DFT results

* rhombohedral BiScBr<sub>6</sub> in R3, no. 146: r2SCAN+rVV10 crystal density 4.67 g/cm^3, formation energy ΔE<sub>cp</sub> relative to the most competing phases 1 meV atom⁻¹, cohesive energy 3.34 eV atom⁻¹
* orthorhombic BaBiO<sub>2</sub>I in Cmcm, no. 63: r2SCAN, quasi-harmonic to first order average linear CTE at room temperature (r2SCAN) 17.6 ppm/°C, mean linear CTE (300–1000 K, r2SCAN) 18.2 ppm/°C, r2SCAN Grüneisen parameter γ at room temperature 1.18
* CsCl-type PdMg in Pm-3m: DFT-LDA average volume per atom 15.1 A^3/atom [experiment: volume = 15.78 Å³/atom (diffraction)]
* triclinic Ti<sub>4</sub>Se<sub>5</sub> in P-1, no. 2: r2SCAN meta-GGA maximum local magnetic moment 1.00 μB, saturation magnetization 0.00 T, magnetic energy difference ΔE = E<sub>other</sub> − E<sub>FM</sub> (lowest-energy other order) -80 meV per magnetic atom